With DFT (r2SCAN), we obtain for Ti5In2Sn [I4/mmm] a first-neighbor distance r(Ti–Sn) of 2.94 Å, a smallest titanium–titanium separation d$_{min}$ of 2.94 Å and a smallest indium–indium separation d$_{min}$ of 2.95 Å. Calculations on Y$_{11}$Al$_{2}$Ge$_{8}$ [I4/mmm] with DFT (r2SCAN) yield an elastic stiffness C11 of 147 GPa, an elastic stiffness C12 of 47.5 GPa, an elastic stiffness C13 of 46.5 GPa, an elastic stiffness C33 of 117 GPa, an elastic stiffness C44 of 38.9 GPa and an elastic stiffness C66 of 59.3 GPa. Calculations on RbSnBi [P63mc] with DFT-PBEsol yield a lowest Γ-point phonon frequency excluding acoustic modes (imaginary reported as negative) of 25.76 cm⁻¹. With r²SCAN + SOC, we obtain for conduction electrons in KSrNb$_{2}$O$_{6}$F [Immm] a thermoelectric power at 900 K and a carrier density of 1e+18 cm⁻³ of -636 μV/K, a thermoelectric power at 900 K and a carrier density of 1e+19 cm⁻³ of -437 μV/K, a thermoelectric power at 900 K and a carrier density of 1e+20 cm⁻³ of -240 μV/K and a thermoelectric power at 900 K and a carrier density of 1e+21 cm⁻³ of -63 μV/K. With the RPA on the volume (on r²SCAN's orbitals), we obtain for hawleyite (CdS) a RPA equilibrium volume of 25.05 A^3/atom. Experimentally, CdS (F-43m) has a volume of 24.81 Å³/atom (diffraction). With DFT-PBEsol, we obtain for Y$_{3}$Sb [P4$_{2}$/n] (elements: metals) a minimum anti-site pair energy of 2.25 eV. With DFT (r2SCAN), we obtain for LaCrGe3 [P63/mmc] an occupation n_4s per Ge atom of 1.3, a centre of gravity of the occupied Ge 4s states with respect to the Fermi energy of -9.06 eV, an occupation n_4p per Ge atom of 2.7 and a centre of gravity of the occupied Ge 4p states with respect to the Fermi energy of -3.36 eV. With DFT (r2SCAN), we obtain for Li$_{2}$Ca$_{2}$Si$_{5}$O$_{13}$ [P-1] a ratio of bulk modulus to shear modulus of 1.71, a compressional wave velocity of 7.28 km/s, a transverse acoustic velocity of 4.17 km/s, an average elastic wave velocity v$_{m}$ of 4.64 km/s, a characteristic Debye temperature Θ of 600 K and a minimum lattice thermal conductivity of 1.6 W/m-K. Calculations on La$_{4}$PdTe$_{3}$ [Cmmm] with r²SCAN+rVV10 yield a plasma energy of 2.36 eV, an RMS Fermi velocity of 3.34 ×10⁵ m/s, a λ × ρ$_{0}$ of 31.7 ×10⁻¹⁶ Ω m², a lowest Drude plasma frequency of 1.78 eV, a ħω_p (max) of 2.80 eV and a product of resistivity and electron mean free path along the most favourable axis of 23.1 ×10⁻¹⁶ Ω m². Calculations on Rb2SnTeS2 [C2/m] with r²SCAN+rVV10 yield an electric field gradient V$_{zz}$ at Sn of -14.3 ×10²¹ V/m², a Sn quadrupolar asymmetry parameter η$_{Q}$ of 0.76, an electric field gradient V$_{zz}$ at Te of 65.4 ×10²¹ V/m² and a Te quadrupolar asymmetry parameter η$_{Q}$ of 0.04. With r²SCAN+rVV10, we obtain for C$_{11}$H$_{11}$F$_{5}$O$_{3}$S [P-1] an effective mass of holes at 2° to the c-axis of 2.8 m₀ and a hole effective mass at 3° from the normal to the bc plane of 13 m₀. With r²SCAN+U, we obtain for ZnMnIrO$_{6}$ [P-31c] an electron effective mass of 3.20 m₀. With r²SCAN+rVV10, we obtain for K$_{2}$TiSb$_{2}$Se$_{6}$ [C2/m] an occupation n_3p per K atom of 6.0, a K 3p-band center vs. VBM (occupied states) of -14.50 eV, an occupation n_3d per Ti atom of 2.6, a Ti 3d-band center vs. VBM (occupied states) of -2.75 eV, an occupation n_5s per Sb atom of 1.9 and a Sb 5s-band center vs. VBM (occupied states) of -8.63 eV. Calculations on SrBiCuS3 [P21/m] with r²SCAN shifted to the HSE06 gap yield an index of refraction at 26° to the a-axis for a wavelength of 589 nm of 2.86, an index of refraction along b at a wavelength of 589 nm of 2.97 and a refractive index at 39° from [001] at a wavelength of 589 nm of 3.08. With DFT (r2SCAN), we obtain for LuHPo [P-6m2] an electron effective mass of 0.32 m₀. Calculations on a Ge atom occupying a P lattice site in SrP$_{2}$ [P2$_{1}$/c] (site multiplicity 4, Wyckoff letter e, coordinates 0.43 0.6 0.28) with r²SCAN with HSE06 band edges yield a no-phonon line energy for hole trapping by the defect in charge state -1 of 0.75 eV, an E$_{rel}$ (h⁺ capture at q = -1) of 0.23 eV, an avg. phonon energy (h⁺ capture at q = -1) of 21 meV, a Huang–Rhys factor S (lower bound, hole capture, q = -1) of 11.0, a classical activation energy for non-radiative capture of a hole by the defect with charge -1 of 0.30 eV and a PL band maximum ħω_max for radiative capture of a VBM hole in charge state -1 of 0.52 eV.